| crystal | space group | case | functional | remark | result | lab value |
|---|---|---|---|---|---|---|
| defect stannite ZnGa2Se4 | I-42m | at 600 K | DFT (r2SCAN) | - | heat-carrier mean free path (median) 43 nm; median group speed of heat-conducting phonon modes 2.1 km s⁻¹; median lifetime of heat-carrying phonons 20 ps | - |
| Mg3Zn4Ga2 | C2/m, monoclinic | - | DFT (r2SCAN) | - | elastic stiffness constant C44 29.2 GPa; elastic stiffness constant C55 36.1 GPa; elastic stiffness constant C66 38.2 GPa; elastic stiffness constant C15 -19.3 GPa; elastic stiffness constant C25 -10.7 GPa; elastic stiffness constant C35 -5.2 GPa | - |
| tetragonal Cu2S | - | interstitial Cu, defect formation energy minimized over growth conditions | r2SCAN with HSE06 band edges | - | formation energy at the VBM for charge state +1 0.18 eV; formation energy at the VBM for charge state 0 1.89 eV; formation energy at the VBM for charge state -1 3.62 eV | - |
| USe2Br2 | P-1 | - | r2SCAN+rVV10 shifted to the HSE06 gap | - | computed absorption onset energy minus bandgap 0.04 eV; absorption threshold for vertical transitions at α = 10 μm⁻¹ 2.76 eV; α_dir(589 nm) 0.00 per μm; ideal solar cell efficiency for a 0.5 μm thick absorber with direct absorption only 14.2 % | - |
| Sn2PtS3Se3 | P3m1 | -0.5% uniaxial strain along [1-100] | r2SCAN+D3(BJ) | - | E_strained − E_unstrained 0.237 meV/atom; uniaxial normal stress (compression negative) -0.625 GPa | - |
| In2O3 glass | - | interstitial Ni atom, average over sites | hybrid DFT (HSE06) | this method failed its lab check; a learned potential made the glass; only 2 of 6 sites gave a value | (2+/1+) double donor level above the valence band 2.52 eV; (2+/1+) double donor level below the conduction band -0.37 eV | - |
| C11H12O3 | P21, monoclinic | - | r2SCAN+rVV10 | - | number of electrons in occupied 2p states per C atom 2.7; normalized first moment of the occupied C 2p projected density of states about the VBM -4.55 eV; number of electrons in occupied 1s states per H atom 0.7; normalized first moment of the occupied H 1s projected density of states about the VBM -4.95 eV; number of electrons in occupied 2p states per O atom 4.5; normalized first moment of the occupied O 2p projected density of states about the VBM -3.72 eV | - |
| Mn2GeC | P63/mmc, hexagonal | - | DFT (r2SCAN) | - | density 7.20 g/cm^3; energy relative to the most stable decomposition products 72 meV/atom; cohesive energy 4.56 eV atom⁻¹; electronic density of states at the Fermi level N(EF) 0.12 per eV per atom | - |
| ZnBr2 | I41/acd, tetragonal | - | hybrid DFT (HSE06) | it relaxed far from the starting structure | cell volume per atom 35.7 Å^3/atom | volume = 29.42 Å³/atom (diffraction) |
| AgMnP2O7 | P21/c, monoclinic | - | r2SCAN+U | - | B/G ratio 2.26; longitudinal sound velocity vL 5.40 km s⁻¹; shear wave velocity 2.85 km s⁻¹; mean sound velocity vm 3.19 km s⁻¹; Debye temperature 415 K; lower limit of lattice thermal conductivity 1.2 W/(m K) | - |
| amorphous Zr39Hf35Ti17La9 oxide | - | - | r2SCAN+rVV10 | a learned potential made the glass | k_min(300 K) in the Cahill-Pohl model 0.96 W/(m K); Cahill–Pohl κ_min in the high-temperature limit 1.1 W/(m K); longitudinal acoustic (LA) sound velocity vLA 5.17 km s⁻¹; transverse speed of sound 2.66 km s⁻¹ | - |
| NaBa2Cu3S5 | C2/m, monoclinic | - | r2SCAN shifted to the HSE06 gap | - | computed absorption onset energy minus bandgap 0.58 eV; absorption threshold for vertical transitions at α = 10 μm⁻¹ 3.70 eV; α_dir(589 nm) 0.23 per μm; ideal solar cell efficiency for a 0.5 μm thick absorber with direct absorption only 11.2 % | - |
| orthorhombic BaTiO3 | - | O vacancy, 4e site (0.5, 0.24, 0.27) | DD-RSH-CAM | further charges may be stable; By its imaginary polar vibration the perfect crystal would distort at 0 K, and these numbers are for the undistorted form | (2+/1+) double donor level above the valence band 3.73 eV | - |
| Rh5Zn2SnB2 | P4/mbm, tetragonal | - | DFT (r2SCAN) | - | real part of the dielectric function at 633 nm 3.1; imaginary permittivity ε″ at 633 nm 20 | - |
| BaGa2ZrCl8 | P2/m, monoclinic | - | r2SCAN+rVV10 | - | energy above hull (E_hull) 119 meV/atom; cohesive energy 3.93 eV atom⁻¹; density 3.10 g/cm^3 | - |
| Pbcn W2C(010) on F-43m ZnS(110) | - | - | r2SCAN+rVV10 | - | closest atomic contact across the interface 1.97 Å | - |